With r2SCAN, we obtain for monoclinic Pt2CaGe2 [#12] an interband part of Im ε(ω) at a photon energy of 3 eV of 11 and an interband part of Im ε(ω) at a photon energy of 5 eV of 6.6.
With r2SCAN+rVV10, we obtain for a NbIr3(110)/CeO2(110) junction (remark: this method failed a lab check: work of separation) a work of separation W_sep of 3.00 J/m^2.
Calculations on K2AmCl6 [P21/c] with r2SCAN+rVV10 yield a band center ε_3p − E_VBM of occupied Cl states of -1.77 eV.
With r2SCAN+rVV10 with HSE06 band edges, we obtain for P42/nmc HfO2(101) on I41/amd CaCrO4(100) a valence band offset (film relative to the substrate) of 0.28 eV and a conduction band offset (film relative to the substrate) of 3.03 eV.
With r2SCAN, we obtain for monoclinic AuAgSr2 [#11] a wavelength at the reflectance minimum of 460 nm and a reflectivity at the dip wavelength of 46 %.
Calculations on Zr_Hf in trigonal Ta5HfC6 [#164] (1 in every 4 substituted) with PBEsol yield a near-Fermi-level density of states (DOS, window half-width ≈ 0.4 eV) of 0.298 states/eV per atom.
With r2SCAN+U+rVV10, we obtain for rhombohedral Co2BiTlCl8 [#148] a conduction-band density-of-states effective mass of 14 m_e, a conduction-band effective DOS at 300 K of 1.3e+21 cm⁻³, an energy separation to the next conduction band of the same spin of 0.14 eV, a m_h* of 11 m_e, a hole density-of-states effective mass of 17 m_e and an effective valence band density of states (300 K) of 1.8e+21 cm⁻³.
Calculations on cubic AcNaCs2I6 [#225] with r2SCAN+rVV10 yield a computed E_g of 4.15 eV.
With r2SCAN+rVV10, we obtain for a-Ge0.07Sb0.32Se0.61 (remark: a learned potential made the glass) a material density of 5.01 g/cm³.
With r2SCAN, we obtain for orthorhombic Al11Mg3 [#71] a ρλ figure of merit along the worst transport axis of 12.1 ×10⁻¹⁶ Ω m².
Calculations on Nb on Al's site in amorphous AlN (mean over sites) with HSE06 (remark: this method failed its lab check in oxides; a learned potential made the glass) yield a trap level E_t − E_v (2+/+) of 1.59 eV, a trap depth E_c − E_t (2+/+) of 1.92 eV, a trap level E_t − E_v (+/0) of 2.48 eV and a donor ionization energy (+/0) of 1.03 eV.
With r2SCAN+SOC, we obtain for n-type conduction in monoclinic TiPO4F [#15] a Seebeck coefficient (1e+18 cm⁻³ doping, 300 K) of -685 μV/K, a Seebeck coefficient (1e+19 cm⁻³ doping, 300 K) of -487 μV/K, a Seebeck coefficient (1e+20 cm⁻³ doping, 300 K) of -293 μV/K and a Seebeck coefficient (1e+21 cm⁻³ doping, 300 K) of -123 μV/K.
With r2SCAN, we obtain for orthorhombic Ga2Co3Mn3 [#47] a J_s of 1.75 T and a P(E_F) of -22 %.
With LDA, we obtain for tetragonal ZrBaN2 [#122] a computed E_g of 2.09 eV. In experiments on ZrBaN2 (P4/nmm), the band gap is 1.97 eV (polycrystal, optical absorption edge).
Calculations on an ultrathin sheet of monoclinic Pt2SSe3 [#6] (2 monolayers) with HSE06+D3 yield an energy of cleavage of 0.37 J/m^2.
With r2SCAN, we obtain for Ba3SrBe2O6 [P-3m1] a conduction-band effective mass parallel to the ab plane of 0.68 m_e and an electron effective mass along c of 0.33 m_e.